Compound, Symmetry, Method, Result, expt.
In4CaSrO8, R3m, r2SCAN shifted to the HSE06 gap, refractive index n (λ → ∞) 1.96; high-frequency relative permittivity 3.85; refractive index n (λ = 589 nm) 2.05; birefringence Δn at long wavelengths 0.011; optical anisotropy Δn (589 nm) 0.007; direct absorption onset at α = 1 μm⁻¹ 2.61 eV, -
BaAl2O7B2, R32, r2SCAN shifted to the HSE06 gap, refractive index n (λ → ∞) 1.54; high-frequency relative permittivity 2.37; refractive index n (λ = 589 nm) 1.55; birefringence Δn at long wavelengths 0.042; optical anisotropy Δn (589 nm) 0.044; Abbe no. 68, "electronic permittivity 2.46 (in the basal plane, square of the refractive index at the longest measured wavelength)"
MoMg2CaN4, Pmn21, r2SCAN shifted to the HSE06 gap, refractive index n (λ → ∞) 2.28; high-frequency relative permittivity 5.21; refractive index n (λ = 589 nm) 2.38; birefringence Δn at long wavelengths 0.012; optical anisotropy Δn (589 nm) 0.013; Abbe no. 18, -
Cs2CaCuBr5, Cmc21, r2SCAN+rVV10 shifted to the HSE06 gap, refractive index n (λ → ∞) 1.74; high-frequency relative permittivity 3.03; refractive index n (λ = 589 nm) 1.77; birefringence Δn at long wavelengths 0.027; optical anisotropy Δn (589 nm) 0.033; Abbe no. 34, -
Co2AgCsCl8, P1, r2SCAN+U+rVV10 shifted to the HSE06 gap, refractive index n (λ → ∞) 2.21; high-frequency relative permittivity 4.90; birefringence Δn at long wavelengths 0.177; optical anisotropy Δn (589 nm) 1.547; direct absorption onset at α = 1 μm⁻¹ 1.71 eV; computed E_onset − E_g 0.02 eV, -
Ga2GeS, I-42d, r2SCAN shifted to the HSE06 gap, refractive index n (λ → ∞) 3.21; high-frequency relative permittivity 10.3; refractive index n (λ = 589 nm) 3.91; birefringence Δn at long wavelengths 0.116; optical anisotropy Δn (589 nm) 0.394; direct absorption onset at α = 1 μm⁻¹ 1.69 eV, -
Sr2MgPaS5, Cmc21, r2SCAN shifted to the HSE06 gap, refractive index n (λ → ∞) 2.21; high-frequency relative permittivity 4.90; refractive index n (λ = 589 nm) 2.29; birefringence Δn at long wavelengths 0.062; optical anisotropy Δn (589 nm) 0.107; direct absorption onset at α = 1 μm⁻¹ 1.95 eV, -
TcI4, P2/c, r2SCAN+rVV10 shifted to the HSE06 gap, refractive index n (λ → ∞) 2.90; high-frequency relative permittivity 8.41; refractive index n (λ = 589 nm) 3.39; birefringence Δn at long wavelengths 0.138; optical anisotropy Δn (589 nm) 0.943; direct absorption onset at α = 1 μm⁻¹ 1.50 eV, -
Ca6ZrO8, Fm-3m, r2SCAN shifted to the HSE06 gap, refractive index n (λ → ∞) 1.81; high-frequency relative permittivity 3.29; refractive index n (λ = 589 nm) 1.84; Abbe no. 43; direct absorption onset at α = 1 μm⁻¹ 6.03 eV; computed E_onset − E_g 0.27 eV, -
TiLiKSe3, C2/c, r2SCAN+rVV10 shifted to the HSE06 gap, refractive index n (λ → ∞) 2.61; high-frequency relative permittivity 6.83; refractive index n (λ = 589 nm) 3.13; birefringence Δn at long wavelengths 0.344; optical anisotropy Δn (589 nm) 1.311; direct absorption onset at α = 1 μm⁻¹ 1.54 eV, -
HfCu2TeSeS, C2/m, r2SCAN shifted to the HSE06 gap, refractive index n (λ → ∞) 3.15; high-frequency relative permittivity 9.90; refractive index n (λ = 589 nm) 3.42; birefringence Δn at long wavelengths 0.477; optical anisotropy Δn (589 nm) 0.449; direct absorption onset at α = 1 μm⁻¹ 1.07 eV, -
NpSrNaBr6, P-31c, r2SCAN+rVV10 shifted to the HSE06 gap, refractive index n (λ → ∞) 1.74; high-frequency relative permittivity 3.02; refractive index n (λ = 589 nm) 1.76; birefringence Δn at long wavelengths 0.028; optical anisotropy Δn (589 nm) 0.033; Abbe no. 37, -
PaY3Rb3Se8, R-3m, r2SCAN+rVV10 shifted to the HSE06 gap, refractive index n (λ → ∞) 2.15; high-frequency relative permittivity 4.63; refractive index n (λ = 589 nm) 2.26; birefringence Δn at long wavelengths 0.127; optical anisotropy Δn (589 nm) 0.167; direct absorption onset at α = 1 μm⁻¹ 2.28 eV, -
RbBiS2, R3m, r2SCAN+rVV10 shifted to the HSE06 gap, refractive index n (λ → ∞) 2.71; high-frequency relative permittivity 7.35; refractive index n (λ = 589 nm) 3.01; birefringence Δn at long wavelengths 0.218; optical anisotropy Δn (589 nm) 0.328; direct absorption onset at α = 1 μm⁻¹ 2.69 eV, -
FrTl3Br4, Cmmm, r2SCAN shifted to the HSE06 gap + SOC, refractive index n (λ → ∞) 2.06; high-frequency relative permittivity 4.23; refractive index n (λ = 589 nm) 2.17; birefringence Δn at long wavelengths 0.006; optical anisotropy Δn (589 nm) 0.007; Abbe no. 12, -
Ti2Sm2O5S2, I4/mmm, r2SCAN shifted to the HSE06 gap, refractive index n (λ → ∞) 2.39; high-frequency relative permittivity 5.69; refractive index n (λ = 589 nm) 2.51; birefringence Δn at long wavelengths 0.026; optical anisotropy Δn (589 nm) 0.040; direct absorption onset at α = 1 μm⁻¹ 2.80 eV, -
Ag2CO2Br2, C2/m, r2SCAN+rVV10 shifted to the HSE06 gap, refractive index n (λ → ∞) 1.88; high-frequency relative permittivity 3.52; refractive index n (λ = 589 nm) 1.93; birefringence Δn at long wavelengths 0.137; optical anisotropy Δn (589 nm) 0.144; Abbe no. 18, -
C14H14BrNO2, Cc, r2SCAN+rVV10 shifted to the HSE06 gap, refractive index n (λ → ∞) 1.70; high-frequency relative permittivity 2.90; refractive index n (λ = 589 nm) 1.73; birefringence Δn at long wavelengths 0.222; optical anisotropy Δn (589 nm) 0.241; Abbe no. 35, -
Pb2SCl2, P-3m1, r2SCAN+rVV10 shifted to the HSE06 gap, refractive index n (λ → ∞) 2.52; high-frequency relative permittivity 6.33; refractive index n (λ = 589 nm) 2.72; birefringence Δn at long wavelengths 0.126; optical anisotropy Δn (589 nm) 0.148; direct absorption onset at α = 1 μm⁻¹ 2.93 eV, -
MoNaKF6, P-31c, r2SCAN+U shifted to the HSE06 gap, refractive index n (λ → ∞) 1.45; high-frequency relative permittivity 2.11; refractive index n (λ = 589 nm) 1.47; birefringence Δn at long wavelengths 0.016; optical anisotropy Δn (589 nm) 0.016; direct absorption onset at α = 1 μm⁻¹ 5.52 eV, -
PtCa8N4, F-43m, r2SCAN shifted to the HSE06 gap, refractive index n (λ → ∞) 3.37; high-frequency relative permittivity 11.4; refractive index n (λ = 589 nm) 2.56; direct absorption onset at α = 1 μm⁻¹ 0.89 eV; computed E_onset − E_g 0.12 eV; direct absorption onset at α = 10 μm⁻¹ 0.99 eV, -
Al4V2O9, P-3c1, r2SCAN+U shifted to the HSE06 gap, refractive index n (λ → ∞) 1.88; high-frequency relative permittivity 3.53; refractive index n (λ = 589 nm) 1.91; birefringence Δn at long wavelengths 0.034; optical anisotropy Δn (589 nm) 0.039; direct absorption onset at α = 1 μm⁻¹ 2.89 eV, -
YTiP2O8, C2, r2SCAN+U shifted to the HSE06 gap, refractive index n (λ → ∞) 1.75; high-frequency relative permittivity 3.06; refractive index n (λ = 589 nm) 1.77; birefringence Δn at long wavelengths 0.078; optical anisotropy Δn (589 nm) 0.085; Abbe no. 49, -
Ba3O2S, P-3m1, r2SCAN shifted to the HSE06 gap, refractive index n (λ → ∞) 2.03; high-frequency relative permittivity 4.13; refractive index n (λ = 589 nm) 2.11; birefringence Δn at long wavelengths 0.028; optical anisotropy Δn (589 nm) 0.027; Abbe no. 17, -